monoclinic ScCrW4 (#8), under an applied pressure of 1.5 GPa / r2SCAN+rVV10 / density of states within about 0.2 eV of the Fermi energy 0.673 states/eV per atom
orthorhombic Te2SO7 (#31) / r2SCAN+rVV10 and r2SCAN / average LO phonon energy 52 meV
monoclinic Tl3MnSn2Te6 (#12) / r2SCAN+rVV10 / principal EFG component Vzz at the Mn site 0.39 ×10²¹ V/m² / manganese electric field gradient (EFG) asymmetry parameter 0.24 / modulus of the manganese nuclear quadrupole coupling e²Qq/h 3.11 MHz / highest NQR transition frequency for Mn 0.924 MHz / principal EFG component Vzz at the Sn site 0.86 ×10²¹ V/m² / tin electric field gradient (EFG) asymmetry parameter 0.13
NiIr2O6 (P42/mnm) / HSE06 hybrid DFT / computed energy band gap 0.6 eV
trigonal V6C5 / r2SCAN meta-GGA / volume 10 Å³/atom; vs measured: volume = 9.79 Å³/atom (diffraction)
Na6Sn2S7 (C2/c) / r2SCAN meta-GGA / ratio of bulk modulus to shear modulus 2.50 / longitudinal sound velocity vL 3.76 km/s / transverse wave speed cT 1.92 km/s / average sound velocity 2.15 km/s / Debye characteristic temperature 220 K / minimum lattice thermal conductivity κ_min 0.50 W/m-K
orthorhombic CdZnGe (#63) / DFT (PBEsol) (remark: doubtful: the cell's symmetry or starting geometry may have kept it from a lower structure) / minimum optical phonon frequency ω_min at the Γ point (imaginary modes negative) -75.80 cm-1
hexagonal LuTc2 (#194) / r2SCAN meta-GGA / bulk modulus K 190 GPa
hexagonal Pr3TiSb5 (#193) / r2SCAN meta-GGA / superconducting transition temperature for μ* = 0.10 without 4f moments 0.73 K / superconducting transition temperature for μ* = 0.16 without 4f moments 0.13 K
tetragonal Mg4PdAl (#97) / r2SCAN meta-GGA / volume 20 Å³/atom
orthorhombic RbAgS (#63) / r2SCAN+rVV10 / principal EFG component Vzz at the S site -8.57 ×10²¹ V/m² / sulfur electric field gradient (EFG) asymmetry parameter 0.40 / modulus of the sulfur nuclear quadrupole coupling e²Qq/h 14.4 MHz / highest NQR transition frequency for S 7.38 MHz
tetragonal Cu3Sn (#139) / r2SCAN meta-GGA / width of the hyperbolic region 0.00 eV / interband ε2 averaged over 800–2500 nm 31
tetragonal RbAgPo (#129) / HSE06 hybrid DFT / volume 36 Å³/atom
orthorhombic InAsSe (#62) / r2SCAN+rVV10 / ratio of bulk modulus to shear modulus 1.77 / longitudinal sound velocity vL 2.70 km/s / transverse wave speed cT 1.53 km/s / average sound velocity 1.71 km/s / Debye characteristic temperature 170 K / minimum lattice thermal conductivity κ_min 0.36 W/m-K
tetragonal FePd4Zn (#123) / r2SCAN meta-GGA / largest sphere-integrated spin magnetic moment 3.43 Bohr magnetons
triclinic Li2UMo2O10 (#2) / r2SCAN meta-GGA / occupation n_6d per U atom 1.6 / centroid of the occupied U 6d PDOS (E_VBM = 0) -2.99 eV / occupation n_5f per U atom 2.6 / centroid of the occupied U 5f PDOS (E_VBM = 0) -1.51 eV / occupation n_4d per Mo atom 3.4 / centroid of the occupied Mo 4d PDOS (E_VBM = 0) -3.62 eV
hexagonal WN(10-10)/orthorhombic Pd3S(001) interface / r2SCAN+rVV10 / shortest film–substrate distance 2.03 Å
monoclinic ZnInAl (#11) / r2SCAN meta-GGA / Im ε_inter at ħω = 0.5 eV 72 / Im ε_inter at ħω = 0.75 eV 64 / Im ε_inter at ħω = 1 eV 71 / Im ε_inter at ħω = 1.25 eV 60 / Im ε_inter at ħω = 1.5 eV 59 / Im ε_inter at ħω = 2 eV 34
trigonal ordered Mg0.5Hg0.5Se (#156), calculated at 300 K / r2SCAN+rVV10 / ω at 50% κph accumulation 59 cm-1 / ω at 90% κph accumulation 93 cm-1
rhombohedral MgTiO3(0001)/hexagonal MoSe2(0001) interface / r2SCAN+rVV10 with HSE06 band edges / valence band discontinuity ΔEv (positive if higher in MgTiO3) -1.27 eV / conduction band discontinuity ΔEc (positive if higher in MgTiO3) 2.59 eV
LiAgSe (Fddd) / r2SCAN shifted to the HSE06 gap / computed absorption onset relative to the band gap 0.59 eV / direct absorption edge (α = 10 μm⁻¹) 3.51 eV / linear absorption coefficient (direct transitions, 589 nm) 0.00 per μm / ideal solar cell efficiency for a 0.5 μm thick absorber with direct absorption only 4.5 %
Co4SbAs3 (Pm) / r2SCAN meta-GGA / logarithmic volume derivative of the magnetic moment 13.1 / K 111 GPa
LiY(BH4)4 (P-42m) / r2SCAN+rVV10 / E above hull 15 meV per atom / cohesive energy of the solid 3.44 eV/atom / calculated density 1.24 g/cm3
Sc4GaSnN2 (P-6m2) / r2SCAN meta-GGA / principal EFG component Vzz at the Ga site -18.5 ×10²¹ V/m² / gallium electric field gradient (EFG) asymmetry parameter 0.00 / modulus of the gallium nuclear quadrupole coupling e²Qq/h 76.6 MHz / highest NQR transition frequency for Ga 38.3 MHz / principal EFG component Vzz at the Sn site -32.8 ×10²¹ V/m² / tin electric field gradient (EFG) asymmetry parameter 0.00